| Formula | Space group | Case | Functional | Remark | Result | experimental value |
|---|---|---|---|---|---|---|
| B1 magnesium sulfide | - | under an applied pressure of 15 GPa | PET-OMAD-S (machine-learned potential) | - | Voigt–Reuss–Hill shear modulus 84.19 GPa; modulus of elasticity (Hill average) 214.9 GPa; elastic constant C11 310.6 GPa; elastic constant C12 85.03 GPa; elastic constant C44 69.14 GPa; Hill-averaged Poisson ratio 0.276 | - |
| YScAlN3 | P3m1 | -1% biaxial strain in the (0001) plane | PW91 | - | mean atomic volume 11.3 Å^3/atom | - |
| Ag2BaSiTe4 | I-42m | temperature: 300 | PET-OMAD, anharmonic (SCPH) (on a structure that the potential relaxed and DFT didn't) | - | MLIP-based SCPH lowest static phonon frequency of the superlattice at 300 K -15 cm^-1; SCPH static frequency of the lowest cell-doubling phonon at 300 K with an MLIP -7 cm^-1; σ^A(300 K) from SCPH using an ML potential 0.55 | - |
| 1H-CaAlSi | - | - | DFT (r2SCAN) | - | smallest principal plasma frequency ħω_p 3.56 eV; solar absorptance of a flat surface 55 %; plasmonic figure of merit −ε′/ε″ at 633 nm 0.00; reflectance at 633 nm 32 %; visible light transmittance of a film 10 nm thick 43 %; polarised reflectance contrast ΔR at 633 nm 19 points | - |
| WSi2N4 | P63/mmc | - | DFT (PBE) | - | mean atomic volume 11.5 Å^3/atom | - |
| delafossite ScCuO2 | R-3m | (10-10)-plane biaxial strain: +3%, cell clamped out of plane | DFT (PBEsol) | doubtful | hole effective mass (harmonic mean over directions) 0.986 m0 | - |
| Ta2Be3B | Pmm2 | - | DFT (r2SCAN) | - | mean atomic volume 10.5 Å^3/atom | - |
| Nb4Fe4Sb3As | P-43m | - | DFT (PBEsol) | - | electron effective mass m* 0.28 m0 | - |
| Au8Be | P-3m1 | treated as non-magnetic | DFT (r2SCAN) | - | calculated density 16.83 g cm⁻³; atomisation energy per atom 3.42 eV per atom; Fermi-level density of states 0.33 per eV per atom | - |
| ThPtInGe2 (211) surface | I4mm | - | r2SCAN+rVV10 | - | γ_surf 0.86 J/m2 | - |
| CrTiSiO5 | P-1 | - | r2SCAN+U | - | calculated density 4.13 g cm⁻³; energy relative to competing phases 6 meV/atom | - |
| SrRh2B2 | I4/mmm | - | DFT (PBEsol) | - | electrical resistivity at 300 K 22.7 micro-ohm cm | - |
| K3Ti2O4F3 | Fmm2 | - | r2SCAN+rVV10 | without LO-TO splitting | top zone-centre optical mode 586 cm^-1 | - |
| UHf3C4 | I4/mmm | - | DFT (PBEsol) | - | electrical resistivity due to phonon scattering at 300 K along the least resistive direction 12.66 micro-ohm cm; ratio of the largest to the smallest principal resistivity 2.38; ρph(77 K) from Ziman's resistivity formula 1.20 micro-ohm cm; relative temperature coefficient of the electron-phonon resistivity, d(ln ρ)/dT, at 300 K 0.483 % per K; Drude transport lifetime τtr at T = 300 K 21.2 fs; plasma frequency (PBEsol) 3.84 eV | - |
| zinc sulfide (ZnS) | P4/nmm | - | r2SCAN+rVV10 | - | net spin moment 0.00 μB/atom | - |
| tungsten trioxide (WO3) | P4/nmm | - | DFT (r2SCAN) | - | high-frequency dielectric constant 5.82; min. optical phonon freq. -167 cm^-1; maximum zone-center phonon frequency with LO-TO splitting 1056 cm^-1; maximum refractive index n over all polarization directions 2.57; max. principal BEC of W 11.27 e | WO3 (P21/c): electronic permittivity 5 (300 K) |
| Ca2IrAl | R3m | - | anisotropic Eliashberg theory in PBEsol | - | critical temperature within the anisotropic Migdal–Eliashberg formalism 0.5 K | - |
| cancrinite-type SiGeO4 containing 12 CH2 bridges | - | - | PBE perturbation theory for the electronic part and Born charges, with r2SCAN-D4 force constants | - | low-frequency dielectric constant 3.90 | - |
| Li3IrTe6 | R-3m | - | r2SCAN+D4 | - | net spin moment 0.00 μB/atom | - |
| FePO4 | C222 | - | DFT (r2SCAN) | - | calculated density 1.69 g cm⁻³; atomisation energy per atom 5.31 eV per atom | FePO4 (phase not stated): density 3.04 g/cm³ |
| Al4SbPAs2 | Pm | - | DFT (PBEsol) | doubtful | low-frequency dielectric constant 12.0 | - |
| IrTeI | F-43m | - | r2SCAN+rVV10 | - | calculated density 8.42 g cm⁻³; energy relative to competing phases 37 meV/atom; atomisation energy per atom 4.07 eV per atom | - |
| wurtzite indium nitride | - | - | PBE0 | - | theoretical band gap 1.42 eV | band gap 0.72 eV |
| Bi2InS4I | C2/m | - | hybrid DFT (HSE06) | - | theoretical smallest direct gap 2.14 eV | - |
| Ti2Ge2SbS | P4/nmm | - | DFT (r2SCAN) | - | calculated density 6.32 g cm⁻³; energy relative to competing phases 82 meV/atom; atomisation energy per atom 4.46 eV per atom; Fermi-level density of states 0.28 per eV per atom | - |
| BaPd2Bi2 | P4/nmm | - | DFT (PBEsol) | - | net spin moment 0.00 μB/atom | - |
| In4TeS3 | - | 2D form, biaxially strained in plane by +3% | DFT (PBE) | - | theoretical minimum vertical band gap 1.714 eV | - |
| elpasolite Rb2NaScF6 | - | - | DFT (r2SCAN) | - | occupied Rb p-band center -6.62 eV | - |
| Ba2GaNbO6 | P63/mmc | - | r2SCANh | - | theoretical band gap 3.26 eV | - |
| copper(I) tetrabromoaluminate (CuAlBr4) | C2/m | - | MACE-MPA-0+D3(BJ) (machine-learned potential) | - | lowest optical-branch frequency at the BZ center (negative for an imaginary mode) 44.69 cm^-1 | - |
| Li2ZnO2 | I41/acd | - | DFT (r2SCAN) | - | net spin moment 0.00 μB/atom | - |
| Co2Pd2Pt | I4/mmm | double counting: fixed, kelvin: 600 | PBEsol+DMFT at 600 K with a fixed double counting, paramagnetic | - | DMFT bandgap Eg in the PM phase 0.0 eV; largest long-time local moment (z component, paramagnetic DMFT) 1.8 Bohr magnetons; largest instantaneous local magnetic moment along one axis from DMFT 1.97 Bohr magnetons | - |